| Element | First electron affinity (eV) |
|---|---|
| manganese | unbound |
| osmium | 1.08 |